nickeline (nickel arsenide) (P63/mmc), under uniaxial strain of +1.5% in the [0001] direction, other dimensions fixed
functional: CHGNet 0.3.0 (machine-learned potential)
remark: without LO-TO splitting
maximum zone-center phonon frequency (no LO-TO splitting): 197 1/cm

rock-salt RbI (Fm-3m), at 2 GPa
functional: LDA
remark: without LO-TO splitting
maximum zone-center phonon frequency (no LO-TO splitting): 107 1/cm
lab value: RbI (Fm-3m): highest zone-centre phonon 76 cm⁻¹ (film, far-infrared transmission)

sinoite (disilicon dinitride oxide)
functional: PBEsol
remark: without LO-TO splitting
maximum zone-center phonon frequency (no LO-TO splitting): 1059 1/cm

KSbO3 (R-3)
functional: PET-OMAD-S (machine-learned potential)
remark: without LO-TO splitting
maximum zone-center phonon frequency (no LO-TO splitting): 618 1/cm

TiMoZrC (P63mc)
functional: PBEsol
remark: without LO-TO splitting
maximum zone-center phonon frequency (no LO-TO splitting): 664 1/cm

TaWTi2 (Fm-3m)
functional: PET-MAD-S 1.6 (machine-learned potential)
remark: without LO-TO splitting
maximum zone-center phonon frequency (no LO-TO splitting): 234 1/cm

TiCu (P-6m2), (0001)-plane biaxial strain: -0.8%
functional: MACE-MPA-0 (machine-learned potential)
remark: without LO-TO splitting
maximum zone-center phonon frequency (no LO-TO splitting): 227 1/cm

ScAlCO (P-3m1)
functional: r2SCAN
remark: without LO-TO splitting
maximum zone-center phonon frequency (no LO-TO splitting): 741 1/cm

ordered Ga0.5Al0.5N (R3m), [11-20]–[1-100] shear strain: +6.75%
functional: PBEsol
remark: without LO-TO splitting
maximum zone-center phonon frequency (no LO-TO splitting): 709 1/cm

rutile titania
functional: HSE06
remark: without LO-TO splitting
maximum zone-center phonon frequency (no LO-TO splitting): 829 1/cm
lab value: highest zone-centre phonon 826 cm⁻¹ (rutile, Raman)

Mn3O(CN2)2 (P-3m1)
functional: PBE+U
remark: without LO-TO splitting
maximum zone-center phonon frequency (no LO-TO splitting): 2189 1/cm

wurtzite boron phosphide, 16 GPa
functional: PBEsol
remark: without LO-TO splitting
maximum zone-center phonon frequency (no LO-TO splitting): 875 1/cm
lab value: BP (zinc blende, F-43m) at ambient pressure: highest zone-centre phonon 794 cm⁻¹ (300 K, Raman scattering)